First-principles data

In experiments on CsVO3 (Pbcm), the volume is 19.11 Å³/atom (diffraction). According to GGA-PBE, CsVO3 (space group Pbcm, No. 57) has an average volume per atom of 22.9 Å^3/atom.
At the r2SCAN+rVV10 level, LaCuAl3 (space group I4mm) shows an average volume per atom of 19.4 Å^3/atom.
According to GGA-PBE, Hf2CS MAX phase (space group P63/mmc) has an average volume per atom of 15.0 Å^3/atom.
According to r²SCAN, TaMoSe2S2 (space group P-6m2, No. 187) has an average volume per atom of 21.0 Å^3/atom.
At the r2SCAN+rVV10 level, Zn2(NH2)F3 (space group P21/m) shows an average volume per atom of 10.8 Å^3/atom.
In experiments on FeTiO3 (R-3), the volume is 10.53 Å³/atom (diffraction). At the r2SCAN+U level, FeTiO3 (space group C2) shows an average volume per atom of 10.6 Å^3/atom.
At the r²SCAN level, HgSnF6 (space group R-3, No. 148) shows an average volume per atom of 15.2 Å^3/atom.
According to r²SCAN, K2CuBAs2 (space group Cmcm) has an average volume per atom of 29.9 Å^3/atom.
According to r2SCAN+rVV10, CrSeCl (space group Pmmn) has an average volume per atom of 21.4 Å^3/atom.
According to GGA-PBEsol, ScAl2N3 (space group I-4m2, No. 119) has an average volume per atom of 11.7 Å^3/atom.
As measured, Ca3PbO (Pm-3m) has a volume of 22.77 Å³/atom (diffraction). At the r²SCAN level, inverse perovskite Ca3PbO shows an average volume per atom of 22.6 Å^3/atom.
According to r2SCAN+rVV10, Nd(OH)3 (space group P63/m) has an average volume per atom of 9.4 Å^3/atom.
In experiments on KSnAs (P63mc), the volume is 31.13 Å³/atom (diffraction). At the r2SCAN+rVV10 level, KSnAs (space group P63mc) shows an average volume per atom of 31.0 Å^3/atom.
Experiment gives KMnO4 (Pnma) a volume of 16.20 Å³/atom (diffraction). At the r2SCAN+U level, KMnO4 (space group I41/a, No. 88) shows an average volume per atom of 15.8 Å^3/atom.
Experimentally, unstrained Ti2CS (P63/mmc) has a volume of 12.49 Å³/atom (diffraction). According to GGA-PBEsol, Ti2CS MAX phase (-2% biaxial strain in the (0001) plane) has an average volume per atom of 11.7 Å^3/atom.
At the r2SCAN+U level, KNiFeF6 (space group Imma, No. 74) shows an average volume per atom of 15.1 Å^3/atom.
According to r²SCAN, Zr2Co4SnGe (space group R-3m, No. 166) has an average volume per atom of 14.6 Å^3/atom.
At the r²SCAN level, LiPdCuAu (space group P4/nmm, No. 129) (no spin) shows an average volume per atom of 13.9 Å^3/atom.
At the MACE-MPA-0 (machine-learned potential) level, In2GaN3 (space group I4/mmm, No. 139) shows an average volume per atom of 12.0 Å^3/atom.
According to r²SCAN, Na2CuPO4 (space group Pc, No. 7) has an average volume per atom of 12.5 Å^3/atom.
According to r²SCAN, LiBaTaO4 (space group P4/nmm, No. 129) has an average volume per atom of 13.4 Å^3/atom.
As measured, BaAgSb (P63/mmc) has a volume of 30.99 Å³/atom (diffraction). At the r2SCAN+rVV10 level, BaAgSb (space group P63/mmc) shows an average volume per atom of 31.2 Å^3/atom.
At the r²SCAN level, SrRh3B2 (space group P6/mmm, No. 191) shows an average volume per atom of 13.5 Å^3/atom.
At the r²SCAN level, Li4Si2H (space group Cmmm, No. 65) shows an average volume per atom of 13.0 Å^3/atom.
Measurements on CoFe (Pm-3m) find a volume of 11.66 Å³/atom (diffraction). At the EAM (force field) level, CoFe (space group R-3m, No. 166) shows an average volume per atom of 11.4 Å^3/atom.
In the lab, MnGa2Se4 (I-4) shows a volume of 24.76 Å³/atom (diffraction). According to r²SCAN, MnGa2Se4 (space group I-42m, No. 121) has an average volume per atom of 24.9 Å^3/atom.
At the r2SCAN+rVV10 level, Gd4C2OF2 (space group P-3m1, No. 164) shows an average volume per atom of 16.0 Å^3/atom.
According to r²SCAN, Ti2GeO6 (space group C2/m, No. 12) has an average volume per atom of 10.5 Å^3/atom.
At the PET-OMAD-S (machine-learned potential) level, CuAu-ordered GaInSb2 (space group P-4m2, No. 115) shows an average volume per atom of 31.5 Å^3/atom.
Experimentally, BP (F-43m) has a volume of 11.68 Å³/atom (diffraction). At the PBE+rVV10L level, wurtzite BP shows an average volume per atom of 11.7 Å^3/atom.
At the r2SCAN+rVV10 level, RuPb2H6 (space group Fm-3m) shows an average volume per atom of 11.5 Å^3/atom.
According to r²SCAN, RbNaSc2O4 (space group C2/m) has an average volume per atom of 13.6 Å^3/atom.